Values from experiment

| composition | cell volume [Å³], experimental |
|---|---|
| SiO2 (high-cristobalite, P213, Z = 8, high-temperature form) | 360.9 |
| YGe2Ru2 (I4/mmm, 10 atoms per cell, diffraction) | 175.6 |
| SrTl2O4 (Pnma, 28 atoms per cell, diffraction) | 399.4 |
| ZnC4S4N2O8F12 (P21/c, 62 atoms per cell, 153 K, diffraction) | 831.2 |
| C5N6 (P3221, 66 atoms per cell, 150 K, diffraction) | 944.7 |
| NaIrO3 (post-perovskite (CaIrO3 type), Cmcm, Z = 4, Cmcm setting, synchrotron powder XRD) | 225.9 |
| CaCO3 (trigonal, R-3c, hexagonal axes, Z = 6) | 366.6 |
| NdTe (NaCl type, Fm-3m, Z = 4) | 244 |
| BaLi4 (P63/mmc, 30 atoms per cell, 293 K, diffraction) | 926.3 |
| SbCl3F2 (I-4, Z = 8, diffraction) | 1245 |
| KGdCO3F2 (Fddd, 128 atoms per cell, diffraction) | 1713 |
| K2Pb(OH)6 (R-3, hexagonal axes, Z = 3, single crystal, single-crystal X-ray diffraction) | 494.1 |
| Cu2O (Pn-3m, 6 atoms per cell) | 77.69 |
| MoNi4 (ordered tetragonal, I4/m, 10 atoms per cell) | 117.3 |
| C10H6F3O2 (P-1, Z = 2, 203 K, diffraction) | 440.9 |
| ErPd3S4 (NaPt3O4 type, Pm-3n, Z = 2, powder diffraction) | 290.6 |
| Sr2YGaCu2O7 (Ima2, Z = 4, diffraction) | 674.7 |
| Na5Y(WO4)4 (I41/a, Z = 4, 300 K, powder XRD) | 1483 |
| CeNiGe3 (SmNiGe3-type orthorhombic, Cmmm, 20 atoms per cell, powder XRD) | 376 |
| TiTc (CsCl type, Pm-3m, 2 atoms per cell, annealed at 700 °C, X-ray diffraction) | 30.08 |
| C8H16Au2N8Ni (C2/m, 70 atoms per cell, 193 K, diffraction) | 764.3 |
| HfPt (Pm-3m, Z = 1, diffraction) | 33.7 |
| Mn2PClO4 (Pna21, 32 atoms per cell, diffraction) | 451.3 |
| CdNi3C (Pm-3m, Z = 1, powder) | 56.8 |